Simulation summary

Mg2Ni3In2 in R3m was studied in r2SCAN, where its reflectivity at 450 nm equals 37 %, its reflectivity at 550 nm equals 46 %, its reflectivity at 633 nm equals 60 % and its reflectivity at 650 nm equals 63 %.
Within r2SCAN, SnCdZnO3 in P-3m1 is found to have an average volume per atom of 12.9 Å3/atom.
Within r2SCAN+rVV10, Hg2CdS3 in Cmc21 (at 300 K) is found to have a phonon thermal conductivity in the a direction inside one 100 nm grain of 0.45 W m-1 K-1, a b-axis lattice thermal conductivity of a single 100 nm grain of 0.45 W m-1 K-1 and a lattice contribution to the thermal conductivity along c within one grain of size 100 nm of 0.59 W m-1 K-1.
Holes in In2P2O7 in P21/c was studied in HSE06 + spin-orbit coupling (remark: The holes are so heavy that they may hop rather than move in bands, which the calculation assumes), where its S (300 K, doping 1e+18 cm⁻³) equals 698 μV/K, its S (300 K, doping 1e+19 cm⁻³) equals 499 μV/K, its S (300 K, doping 1e+20 cm⁻³) equals 303 μV/K and its S (300 K, doping 1e+21 cm⁻³) equals 121 μV/K.
Na14Cd2O9 in P-3 was studied in r2SCAN, where its frequency ω of the strongest infrared-active mode equals 294 cm-1, its highest infrared intensity among the vibrational modes equals 1403 km/mol, its summed IR intensity ΣI_IR equals 7458 km/mol and its highest polar LO phonon frequency equals 493 cm-1.
Within HSE06, Heusler TiRu2Al in Fm-3m is found to have an average volume per atom of 13.7 Å3/atom.
Within HSE06, NdCuS2 in P21/c (remark: 4f levels left out) is found to have a calculated band gap of 2.06 eV.
Recoil-free γ-ray resonance absorption by tin-119 in Mg3PtSn in C2/m was studied in r2SCAN, where its isomer shift (IS) at the Sn site relative to CaSnO3 or SnO2 equals 2.11 mm/s, its quadrupole splitting (QS) at the Sn site equals 0.57 mm/s, its tin electric field gradient (Vzz) equals -6.12 ×10²¹ V/m² and its (Vxx − Vyy)/Vzz at the Sn site equals 0.90.
Mg6InSn in P4/mmm was studied in r2SCAN, where its C11 equals 82.7 GPa, its C12 equals 28.5 GPa, its C13 equals 27.2 GPa, its C33 equals 86.8 GPa, its C44 equals 24.1 GPa and its C66 equals 24.3 GPa.
NbCo2Cu in P4/mmm was studied in r2SCAN, where its ρλ product along the least favorable axis equals 65.1 ×10⁻¹⁶ Ω m².
Within r2SCAN+rVV10, SrSe in P63/mmc is found to have a number of electrons in occupied 4p states per Se atom of 5.5 and a VBM-referenced center of mass of the occupied Se 4p partial DOS of -1.29 eV.
Within r2SCAN with HSE06 band edges, a Cl-on-O antisite defect in ErBi2O4Cl in P4/mmm (growth conditions giving the lowest defect formation energy) (remark: further charges may be stable) is found to have a midgap formation energy of 1.25 eV.
Cl substituting for Se (6-fold site) in Sb2Se2Te in R3m (1 in 14) was studied in HSE06+D3(BJ) (remark: doubtful: it includes the strain energy of another functional's geometry), where its ΔE_sub equals 0.15 eV.
Within HSE06, PbSiSe3 in C2/m is found to have a calculated band gap of 2.20 eV.
Within r2SCAN, La4CoAu2 in C2/m is found to have a La 5d PDOS at EF (states/eV/La atom) of 1.05, a La 4f PDOS at EF (states/eV/La atom) of 0.10, a Co 3d PDOS at EF (states/eV/Co atom) of 0.29 and an Au 5d PDOS at EF (states/eV/Au atom) of 0.059.
ZrTi3Te8 in R-3m (uniaxial strain ∥ [1-100]: -1%) was studied in HSE06+D3(BJ), where its calculated band gap equals 0.00 eV.
Fe5GaAl4 in P4/mmm was studied in r2SCAN, where its K0 equals 141 GPa.
PbMg3Zn2Se6 in Cm was studied in PBEsol, where its average electron effective mass equals 1.46 m0.
Within r2SCAN, CrFe3Pt12 in P4/mmm is found to have a number of electrons in occupied 3d states per Cr atom of 4.9, a DOS-weighted average of E − EF over occupied Cr 3d states of -1.98 eV, a number of electrons in occupied 3d states per Fe atom of 6.3, a DOS-weighted average of E − EF over occupied Fe 3d states of -4.15 eV, a number of electrons in occupied 5d states per Pt atom of 9.0 and a DOS-weighted average of E − EF over occupied Pt 5d states of -3.67 eV.
Within PBEsol, Ti3OsB4 in Amm2 is found to have a calculated band gap of 0.00 eV.
Within r2SCAN, PtGeAs in Pbca is found to have an average Pt Bader charge of -0.60 e, an average Ge Bader charge of 0.62 e and an average As Bader charge of -0.02 e.
Ga3PSe3 in Pmn21 was studied in r2SCAN shifted to the HSE06 gap, where its n (E ∥ a, λ = 589 nm) equals 2.94, its n (E ∥ b, λ = 589 nm) equals 2.95 and its index of refraction along c at a wavelength of 589 nm equals 2.98.
Within rVV10, cubic GeTe in Fm-3m is found to have an average volume per atom of 28.3 Å3/atom. When it is measured, the volume is 27.16 Å³/atom (diffraction).
CoNi12Ge3 in P4/mmm was studied in r2SCAN + spin-orbit coupling, where its m_orb(Co) for M ∥ c equals 0.075 Bohr magnetons and its Co orbital moment for magnetization along the a axis equals 0.080 Bohr magnetons.